{"compound": "C16H22Br6F2As2Sn", "space_group": "P-1", "method": "r2SCAN+D3(BJ)", "remark": "doubtful", "directionally averaged hole effective mass (harmonic mean) [m_0]": 4.062}
{"compound": "tetradymite-type Sb2Te2Se", "space_group": "R-3m", "experiment": "bulk modulus = 44 GPa (powder, high-pressure X-ray diffraction)", "method": "r2SCAN+rVV10", "∂Eg/∂p [meV/GPa]": -144, "calculated bandgap volume deformation potential αV [eV]": 4.05, "calculated change in the smallest direct energy gap per unit volumetric strain [eV]": 4.05, "K [GPa]": 28.1}
{"compound": "AlAsSiSe", "space_group": "P3m1", "system": "+1% [11-20] uniaxial strain", "method": "r2SCAN+D3(BJ)", "remark": "without LO-TO splitting", "maximum zone-center phonon frequency (no LO-TO splitting) [cm⁻¹]": 502}
{"compound": "CoNiZn2", "space_group": "P4/mmm", "method": "r2SCAN meta-GGA", "NN Co–Zn separation [Å]": 2.48, "NN Ni–Zn separation [Å]": 2.48}